Simulation summary

CoInTiS3 (P21/m) was studied in r2SCAN+rVV10, where its heat capacity at 50 K and constant volume equals 39.0 J/(mol K), its heat capacity at 100 K and constant volume equals 79.8 J/(mol K), its heat capacity at 200 K and constant volume equals 122.4 J/(mol K), its heat capacity at 298 K and constant volume equals 135.6 J/(mol K), its heat capacity at 600 K and constant volume equals 145.8 J/(mol K) and its heat capacity at 1000 K and constant volume equals 148.2 J/(mol K). Within r²SCAN, Al9Co2Sr (No. 141) is found to have a convex hull distance ΔE_hull of 89 meV atom⁻¹, a crystal binding energy relative to isolated atoms of 3.94 eV per atom, a Fermi-level density of states of 0.45 per eV per atom, a bare Sommerfeld coefficient of 12.6 mJ/(mol K²) and a theoretical density of 3.86 g/cm3. Experimentally, Al9Co2Sr (P6/mmm) has a density of 3.49 g/cm³ (single crystal, measured density). Experimentally, Al9Co2Sr (P6/mmm) has a Sommerfeld coefficient of 4.99 mJ/(mol K²) (at low temperatures, from the heat capacity, on single crystals).